Computed values

Task: estimate the r2SCAN+rVV10 result for Pd2Ir2S5 (P1) (remark: the magnetic order is undecided).
Answer: maximum local magnetic moment 0.09 μ_B, net magnetization 0.00 T and absolute DOS spin polarization at EF 1 %

Q: What does r²SCAN give for Cu3Au-type CrPt3 (remark: the magnetic order is undecided)?
A: The maximum local magnetic moment is 3.14 μ_B, the net magnetization is 0.00 T, the absolute DOS spin polarization at EF is 0.00 % and the lowest energy among non-FM spin configurations, referenced to FM is -3 meV per magnetic atom.
When it is measured, the ordered moment is 2.88 μB (for Cr, polarized neutron diffraction) and the net moment is 0.63 μB/atom (from the magnetisation, on an annealed alloy).

Task: estimate the r²SCAN result for CaTiVCoCu (R-3m) (remark: the magnetic order is undecided).
Answer: maximum local magnetic moment 1.41 μ_B, net magnetization 0.00 T and absolute DOS spin polarization at EF 0.00 %

Q: What does r²SCAN give for CrV15Si8O56 (P1) (remark: the magnetic order is undecided)?
A: The maximum local magnetic moment is 0.71 μ_B, the net magnetization is 0.01 T and the lowest energy among non-FM spin configurations, referenced to FM is 0.0 meV per magnetic atom.